Formula & Space group & System & Functional & Remark & Result & experiment \\
\hline
D022 VAl$_{3}$ & I4/mmm & - & DFT (r2SCAN) & - & formation energy -0.3 eV/atom & formation enthalpy = -111 kJ/mol (at 298 K, by calorimetry) \\
orthorhombic perovskite BaTiO$_{3}$ & - & (100) facet, half a plane of BaO termination above TiO$_{2}$ & DFT (r2SCAN) & - & E$_{SS}$ − E$_{V}$ (filled surface states) 0.10 eV; isotropic surface stress f (tensile positive) 1.3 N/m & - \\
FrLaO$_{2}$ & P6$_{3}$/mmc & - & DFT (PBEsol) & - & V/N 21 Å^3/atom & - \\
Cu$_{2}$Si$_{0.25}$Ge$_{0.75}$Se$_{3}$ & Cc & random solid solution & DFT (r2SCAN) & - & mean Si–Se NN distance 2.33 Å; mean Ge–Se NN distance 2.43 Å & - \\
AgInF4 & P21/c & - & DFT (r2SCAN) & - & E$_{hull}$ 18 meV/atom; cohesion energy 3.72 eV/atom; mass density 5.65 g/cm3 & - \\
Ag$_{8}$Zn$_{3}$Sc$_{4}$VF$_{28}$ & P$\bar{1}$ & - & r2SCANh & - & calculated band gap 0.4 eV & - \\
hexagonal LaCl$_{3}$ & - & n-type conduction & r2SCAN + SOC & The electrons are so heavy that they may hop rather than move in bands, which the calculation assumes & highest power factor normalised by the relaxation time at 300 K 1.8 ×10¹⁰ W/(m K² s); highest power factor normalised by the relaxation time at 600 K 1.5 ×10¹⁰ W/(m K² s); highest power factor normalised by the relaxation time at 900 K 1.2 ×10¹⁰ W/(m K² s) & - \\
ordered In$_{0.75}$Al$_{0.25}$P & P$\bar{4}$3m & $\mathrm{C_{P}}$ center, under the most favorable growth conditions for the defect & r2SCAN with HSE06 band edges & - & E$_{form}$ at the VBM (q = 0) 2.99 eV; E$_{form}$ at the VBM (q = -1) 3.07 eV & - \\
Ca$_{2}$AlO$_{4}$ & I4/mmm & - & DFT (r2SCAN) & - & proportion of the positive part of the thermal expansion coefficient α at 300 K cancelled by phonons with Grüneisen parameter γ < 0, from the r2SCAN functional 0.00 %; direction-averaged CLTE at 300 K (full QHA with r2SCAN) 14.1 ppm/°C & - \\
wurtzite-stannite Ag$_{2}$HgSnS$_{4}$ & - & - & r2SCAN+rVV10 & - & E$_{hull}$ 17 meV/atom; cohesion energy 3.15 eV/atom; mass density 5.67 g/cm3; formation enthalpy with spin-orbit coupling -0.293 eV/atom & Ag2HgSnS4 (orthorhombic): density = 5.774 g/cm³ (calculated from lattice parameters, X-ray) \\
grattarolaite (Fe3O3(PO4)) & R3m & - & r2SCAN+U and HSE06 & - & wavenumber of the most intense infrared band 1080 1/cm; band strength A of the most intense IR absorption 2916 km/mol; infrared intensity sum 11220 km/mol; highest LO frequency of the IR-active modes 1158 1/cm & - \\
MnAu7 & I4/mmm & - & DFT (r2SCAN) & - & worst-axis ρ$_{0λ}$ 12.6 ×10⁻¹⁶ Ω m²; spin polarisation of the current 37 % & - \\
Bi2I4O13 & P212121 & - & SCAN & - & V/N 16 Å^3/atom & volume = 15.62 Å³/atom (163 K, diffraction) \\
tetragonal Ba2HoCu3O6 & P4/mmm, No. 123 & - & r2SCAN shifted to the HSE06 gap & - & ordinary refractive index at 589 nm 2.44; index of refraction along c at a wavelength of 589 nm 2.00 & - \\
KSrScCl6 & P-31c & - & r2SCAN+rVV10 & - & E$_{hull}$ 33 meV/atom; cohesion energy 4.25 eV/atom; mass density 2.36 g/cm3 & - \\
CaZrTi$_{2}$O$_{7}$ & C2 & - & DFT (r2SCAN) & - & K/μ 3.27; longitudinal speed of sound 6.87 km s⁻¹; transverse acoustic velocity 3.20 km s⁻¹; mean sound speed 3.61 km s⁻¹; Θ$_{D}$ 445 K; κ$_{L}$,min 1.3 W m-1 K-1 & - \\